First-principles data

Formula	Symmetry	experiment	Theory	Bulk modulus [GPa]
Cd2SiO4	Pnma	Cd2SiO4 (Fddd): bulk modulus = 119.5 GPa (by diffraction, on a single crystal)	r²SCAN+rVV10	63
C3 Hf1 N1 Zr3	No. 160	-	r2SCAN	241
F4 Gd3 Te2	No. 139	-	PBEsol	74
Cl1 Cs1 F6	No. 148	-	SevenNet-l3i5 (machine-learned potential)	12